* trigonal In3NiY3Si2 in P31m, neutral interstitial Si, supercell size: 27 atoms, reference: pure elements: GGA-PBEsol ΔEf 2.49 eV
* orthorhombic Pt3V12Si in Pmmm: r²SCAN plasma frequency 2.27 eV, RMS Fermi velocity 1.52 ×10⁵ m/s, interconnect figure of merit ρλ 16.6 ×10⁻¹⁶ Ω m², smallest principal plasma frequency 1.91 eV, max. plasma freq. 2.45 eV, product of resistivity and electron mean free path along the most favourable axis 14.5 ×10⁻¹⁶ Ω m²
* tetragonal CuYOSe in P4/nmm: r²SCAN √⟨u_c²⟩ of Se at 298 K 0.092 angstrom, rms displacement of Se perpendicular to c at 298 K 0.099 angstrom
* tetragonal Be2SeS in P-4m2: r²SCAN bulk modulus K 88 GPa
* cubic NbRhRa2O6 in Fm-3m: r2SCAN shifted to the HSE06 gap coefficient of direct absorption for 589 nm light 0.00 per μm, ideal PCE at 0.5 μm absorber thickness (direct transitions only) 5.0 %
* rhombohedral perovskite GaLaO3: HSE theoretical min. direct gap 5.61 eV, theoretical Eg^SOC 5.47 eV [expt.: GaLaO3 (Pnma): band gap 4.4 eV; GaLaO3 (orthorhombic perovskite, Pnma): band gap 4.4 eV]
* crystalline Hf3AlN4 on top of a-ZrO2, with 4.5 interfacial O atoms per nm²: r²SCAN (remark: a learned potential made the glass) work function of the separated electrode 5.359 eV
* monoclinic ThGa3Br7 in Cm: r2SCAN+rVV10 energy above hull (E_hull) 110 meV per atom, energy of cohesion 3.48 eV atom⁻¹, ρ 4.44 g cm⁻³, formation energy E_f calculated with spin–orbit coupling (SOC) -1.128 eV atom⁻¹